Calculated properties

compound  symmetry  method  remark  highest zone-center phonon frequency [cm-1]  experimental value
beta′-As$_2$Te$_3$  -  r2SCAN+rVV10  has imaginary modes; without LO-TO splitting  208  As2Te3 (alpha, monoclinic, C2/m): highest zone-centre phonon 200 cm⁻¹ (powder, 300 K, Raman spectroscopy)
orthorhombic SnGe$_8$C$_3$  Pmm2, orthorhombic  PET-MAD-S 1.6 (machine-learned potential)  without LO-TO splitting  683  -
LiMoP2O7  P21  r2SCAN+U  without LO-TO splitting  1212  -
Sr2GaNbO6  I4/m  r²SCAN  without LO-TO splitting  834  -
Ag2HgGeTe4  I-42m  r²SCAN  without LO-TO splitting  218  -
rhombohedral Mg$_3$CdSe$_2$Te$_2$  R3m, rhombohedral  PET-MAD-S 1.6 (machine-learned potential)  without LO-TO splitting  318  -
monoclinic Li$_4$CdN$_2$  C2/m, monoclinic  MACE-MPA-0 (machine-learned potential)  without LO-TO splitting  597  -
orthorhombic NbMoTi$_2$O$_8$  C222, orthorhombic  MACE-MPA-0 (machine-learned potential)  without LO-TO splitting  778  -
monoclinic MgWO$_4$  -  r2SCANh  without LO-TO splitting  939  highest zone-centre phonon 917 cm⁻¹ (Raman spectroscopy)
monoclinic Ti$_2$Bi$_5$Se$_{12}$  C2/m, monoclinic  MACE-MPA-0 (machine-learned potential)  without LO-TO splitting  232  -
hexagonal BaLaCu$_4$  P6/mmm, hexagonal  HSE12s  without LO-TO splitting  146  -
Engel's salt (KMgH$_9$C$_2$O$_{10}$)  -  r²SCAN  has imaginary modes; without LO-TO splitting  3544  -